Calculated properties

Calculations on YPt2Al3 (space group C2/m) with r²SCAN yield an energy above the ground-state hull of 34 meV/atom, a cohesive energy of 5.48 eV per atom, a total density of states (TDOS) at E_F of 0.42 per eV per atom, a bare electronic specific heat coefficient γ of 6.00 mJ/(mol K²), a volumetric mass density of 8.63 g cm⁻³ and a DFT+SOC formation energy of -1.097 eV per atom. In experiments on YPt2Al3 (YPt2Al3 type, Cmmm), the density is 8.93 g/cm³ (single crystal, X-ray density, single-crystal XRD).

With r²SCAN, we obtain for La2PdPt4Sn3 (space group P-4m2) an energy above the ground-state hull of 68 meV/atom, a cohesive energy of 5.35 eV per atom, a total density of states (TDOS) at E_F of 0.60 per eV per atom, a bare electronic specific heat coefficient γ of 14.2 mJ/(mol K²), a volumetric mass density of 11.48 g cm⁻³ and a DFT+SOC formation energy of -0.873 eV per atom.

Calculations on CaAu2Ga (space group Pnma) with r²SCAN yield an energy above the ground-state hull of 0.0 meV/atom, a cohesive energy of 3.62 eV per atom, a total density of states (TDOS) at E_F of 0.27 per eV per atom, a bare electronic specific heat coefficient γ of 2.56 mJ/(mol K²), a volumetric mass density of 10.29 g cm⁻³ and a DFT+SOC formation energy of -0.695 eV per atom.

Calculations on YAg2 (space group I4/mmm) with r²SCAN yield an energy above the ground-state hull of 0.0 meV/atom, a cohesive energy of 3.60 eV per atom, a total density of states (TDOS) at E_F of 0.38 per eV per atom, a bare electronic specific heat coefficient γ of 2.70 mJ/(mol K²) and a volumetric mass density of 7.94 g cm⁻³.

With r²SCAN, we obtain for LaPd2BiAs (space group P4/nmm) an energy above the ground-state hull of 97 meV/atom, a cohesive energy of 4.32 eV per atom, a total density of states (TDOS) at E_F of 0.33 per eV per atom, a bare electronic specific heat coefficient γ of 3.90 mJ/(mol K²), a volumetric mass density of 9.47 g cm⁻³ and a DFT+SOC formation energy of -0.835 eV per atom.

Calculations on Ru6Ga5Ge (space group Cmmm) with r²SCAN yield an energy above the ground-state hull of 0.0 meV/atom, a cohesive energy of 4.98 eV per atom, a total density of states (TDOS) at E_F of 0.79 per eV per atom, a bare electronic specific heat coefficient γ of 22.3 mJ/(mol K²) and a volumetric mass density of 10.55 g cm⁻³.

With r²SCAN, we obtain for Sr2Ni4Sn3Ge (space group P-4m2) an energy above the ground-state hull of 73 meV/atom, a cohesive energy of 3.98 eV per atom, a total density of states (TDOS) at E_F of 0.56 per eV per atom, a bare electronic specific heat coefficient γ of 13.2 mJ/(mol K²), a volumetric mass density of 6.98 g cm⁻³ and a DFT+SOC formation energy of -0.394 eV per atom.

With r²SCAN, we obtain for YRh4Al8 (space group I4/mmm) an energy above the ground-state hull of 89 meV/atom, a cohesive energy of 5.07 eV per atom, a total density of states (TDOS) at E_F of 0.42 per eV per atom, a bare electronic specific heat coefficient γ of 12.9 mJ/(mol K²) and a volumetric mass density of 5.89 g cm⁻³.

Calculations on BaNi2Al (space group Pmmn) with r²SCAN yield an energy above the ground-state hull of 106 meV/atom, a cohesive energy of 4.01 eV per atom, a total density of states (TDOS) at E_F of 0.43 per eV per atom, a bare electronic specific heat coefficient γ of 4.08 mJ/(mol K²) and a volumetric mass density of 5.50 g cm⁻³.

Calculations on Sr3WN3 (space group P63/m) with r²SCAN yield an energy above the ground-state hull of 39 meV/atom, a cohesive energy of 4.94 eV per atom, a total density of states (TDOS) at E_F of 0.12 per eV per atom, a bare electronic specific heat coefficient γ of 1.96 mJ/(mol K²), a volumetric mass density of 5.56 g cm⁻³ and a DFT+SOC formation energy of -0.969 eV per atom.

With r²SCAN, we obtain for Ba2Pt6GeB (space group R-3m) an energy above the ground-state hull of 23 meV/atom, a cohesive energy of 5.54 eV per atom, a total density of states (TDOS) at E_F of 0.24 per eV per atom, a bare electronic specific heat coefficient γ of 5.6 mJ/(mol K²), a volumetric mass density of 13.09 g cm⁻³ and a DFT+SOC formation energy of -0.672 eV per atom.

Calculations on Pd5AuIn6 (space group Cmmm) with r²SCAN yield an energy above the ground-state hull of 37 meV/atom, a cohesive energy of 3.68 eV per atom, a total density of states (TDOS) at E_F of 0.31 per eV per atom, a bare electronic specific heat coefficient γ of 8.9 mJ/(mol K²), a volumetric mass density of 11.01 g cm⁻³ and a DFT+SOC formation energy of -0.488 eV per atom.

With r2SCAN+U, we obtain for CuV2(PO4)3 (space group C2) an energy above the ground-state hull of 24 meV/atom, a total density of states (TDOS) at E_F of 0.23 per eV per atom, a bare electronic specific heat coefficient γ of 9.7 mJ/(mol K²) and a volumetric mass density of 3.48 g cm⁻³.

With r²SCAN, we obtain for Mg3In2Ga4 (space group C2/c) an energy above the ground-state hull of 96 meV/atom, a cohesive energy of 2.42 eV per atom, a total density of states (TDOS) at E_F of 0.35 per eV per atom, a bare electronic specific heat coefficient γ of 7.47 mJ/(mol K²) and a volumetric mass density of 5.28 g cm⁻³.

Calculations on ScMgIrPd (space group P4mm) with r²SCAN yield an energy above the ground-state hull of 74 meV/atom, a cohesive energy of 5.09 eV per atom, a total density of states (TDOS) at E_F of 0.21 per eV per atom, a bare electronic specific heat coefficient γ of 2.00 mJ/(mol K²), a volumetric mass density of 9.45 g cm⁻³ and a DFT+SOC formation energy of -0.832 eV per atom.

Calculations on KLiUSe3 (space group Cmcm) with r2SCAN+rVV10 yield an energy above the ground-state hull of 0.0 meV/atom, a cohesive energy of 4.33 eV per atom, a total density of states (TDOS) at E_F of 0.34 per eV per atom, a bare electronic specific heat coefficient γ of 4.86 mJ/(mol K²), a volumetric mass density of 5.38 g cm⁻³ and a DFT+SOC formation energy of -1.560 eV per atom.

With r²SCAN, we obtain for CaMg6Ga (space group Amm2) an energy above the ground-state hull of 116 meV/atom, a cohesive energy of 1.93 eV per atom, a total density of states (TDOS) at E_F of 0.41 per eV per atom, a bare electronic specific heat coefficient γ of 7.76 mJ/(mol K²) and a volumetric mass density of 2.27 g cm⁻³.

Calculations on SrAg2Al (space group R-3m) with r²SCAN yield an energy above the ground-state hull of 35 meV/atom, a cohesive energy of 3.04 eV per atom, a total density of states (TDOS) at E_F of 0.48 per eV per atom, a bare electronic specific heat coefficient γ of 4.48 mJ/(mol K²) and a volumetric mass density of 5.55 g cm⁻³.

With r²SCAN, we obtain for TiNb5 (space group Cmmm) an energy above the ground-state hull of 26 meV/atom, a cohesive energy of 6.11 eV per atom, a total density of states (TDOS) at E_F of 1.63 per eV per atom, a bare electronic specific heat coefficient γ of 23.10 mJ/(mol K²) and a volumetric mass density of 7.94 g cm⁻³.

Calculations on Rh5Ga6 (space group Immm) with r²SCAN yield an energy above the ground-state hull of 10 meV/atom, a cohesive energy of 4.70 eV per atom, a total density of states (TDOS) at E_F of 0.30 per eV per atom, a bare electronic specific heat coefficient γ of 7.7 mJ/(mol K²) and a volumetric mass density of 9.85 g cm⁻³.

Calculations on Y5CuAu4 (space group P4/mmm) with r²SCAN yield an energy above the ground-state hull of 38 meV/atom, a cohesive energy of 4.60 eV per atom, a total density of states (TDOS) at E_F of 0.51 per eV per atom, a bare electronic specific heat coefficient γ of 12.1 mJ/(mol K²), a volumetric mass density of 9.51 g cm⁻³ and a DFT+SOC formation energy of -0.800 eV per atom.

With r²SCAN, we obtain for ZnGa3 (space group P4/mmm) an energy above the ground-state hull of 122 meV/atom, a cohesive energy of 2.38 eV per atom, a total density of states (TDOS) at E_F of 0.33 per eV per atom, a bare electronic specific heat coefficient γ of 3.08 mJ/(mol K²) and a volumetric mass density of 6.76 g cm⁻³.

Calculations on In2Hf3S6 (space group C2/m) with r²SCAN yield an energy above the ground-state hull of 54 meV/atom, a cohesive energy of 5.20 eV per atom, a total density of states (TDOS) at E_F of 0.33 per eV per atom, a bare electronic specific heat coefficient γ of 8.6 mJ/(mol K²), a volumetric mass density of 5.71 g cm⁻³ and a DFT+SOC formation energy of -1.418 eV per atom.

Calculations on SrCaNi (space group P21/m) with r2SCAN+rVV10 yield an energy above the ground-state hull of 81 meV/atom, a cohesive energy of 3.00 eV per atom, a total density of states (TDOS) at E_F of 0.78 per eV per atom, a bare electronic specific heat coefficient γ of 5.55 mJ/(mol K²) and a volumetric mass density of 3.10 g cm⁻³.

Calculations on TaSe2 (space group C2/m) with r2SCAN+rVV10 yield an energy above the ground-state hull of 20 meV/atom, a cohesive energy of 5.50 eV per atom, a total density of states (TDOS) at E_F of 0.40 per eV per atom, a bare electronic specific heat coefficient γ of 2.85 mJ/(mol K²), a volumetric mass density of 8.50 g cm⁻³ and a DFT+SOC formation energy of -0.916 eV per atom. Experiment gives TaSe2 (2H, P63/mmc) a density of 8.66 g/cm³. Experiment gives TaSe2 (P63/mmc) a Sommerfeld coefficient of 4.5 mJ/(mol K²) (with the Fermi surface partly gapped by charge-density waves, from the heat capacity).

Calculations on NbMnCoIr (space group Pmmm) with r²SCAN yield an energy above the ground-state hull of 73 meV/atom, a cohesive energy of 5.70 eV per atom, a total density of states (TDOS) at E_F of 0.45 per eV per atom, a bare electronic specific heat coefficient γ of 4.24 mJ/(mol K²), a volumetric mass density of 11.42 g cm⁻³ and a DFT+SOC formation energy of -0.321 eV per atom.

Calculations on LaSc3Fe (space group Pm-3m) with r²SCAN yield an energy above the ground-state hull of 127 meV/atom, a cohesive energy of 4.06 eV per atom, a total density of states (TDOS) at E_F of 0.97 per eV per atom, a bare electronic specific heat coefficient γ of 11.40 mJ/(mol K²) and a volumetric mass density of 4.42 g cm⁻³.

With r²SCAN, we obtain for MgTa5Ir6 (space group Immm) an energy above the ground-state hull of 5 meV/atom, a cohesive energy of 7.67 eV per atom, a total density of states (TDOS) at E_F of 0.30 per eV per atom, a bare electronic specific heat coefficient γ of 8.4 mJ/(mol K²), a volumetric mass density of 18.38 g cm⁻³ and a DFT+SOC formation energy of -0.655 eV per atom.

With r²SCAN, we obtain for Zr6Fe7Al16 (space group Fm-3m) an energy above the ground-state hull of 46 meV/atom, a cohesive energy of 4.71 eV per atom, a total density of states (TDOS) at E_F of 0.48 per eV per atom, a bare electronic specific heat coefficient γ of 32.5 mJ/(mol K²) and a volumetric mass density of 5.07 g cm⁻³.

With r²SCAN, we obtain for Sc4Pd2PtAu (space group R-3m) an energy above the ground-state hull of 3 meV/atom, a cohesive energy of 5.18 eV per atom, a total density of states (TDOS) at E_F of 0.55 per eV per atom, a bare electronic specific heat coefficient γ of 10.32 mJ/(mol K²), a volumetric mass density of 8.95 g cm⁻³ and a DFT+SOC formation energy of -1.009 eV per atom.

Calculations on Zr3Ni2PtAl3 (space group P-62m) with r²SCAN yield an energy above the ground-state hull of 26 meV/atom, a cohesive energy of 5.56 eV per atom, a total density of states (TDOS) at E_F of 0.77 per eV per atom, a bare electronic specific heat coefficient γ of 16.38 mJ/(mol K²), a volumetric mass density of 7.45 g cm⁻³ and a DFT+SOC formation energy of -0.805 eV per atom.

With r2SCAN+rVV10, we obtain for Pt4InBi12 (space group Im-3) an energy above the ground-state hull of 65 meV/atom, a cohesive energy of 3.55 eV per atom, a total density of states (TDOS) at E_F of 0.44 per eV per atom, a bare electronic specific heat coefficient γ of 17.5 mJ/(mol K²), a volumetric mass density of 11.7 g cm⁻³ and a DFT+SOC formation energy of -0.080 eV per atom.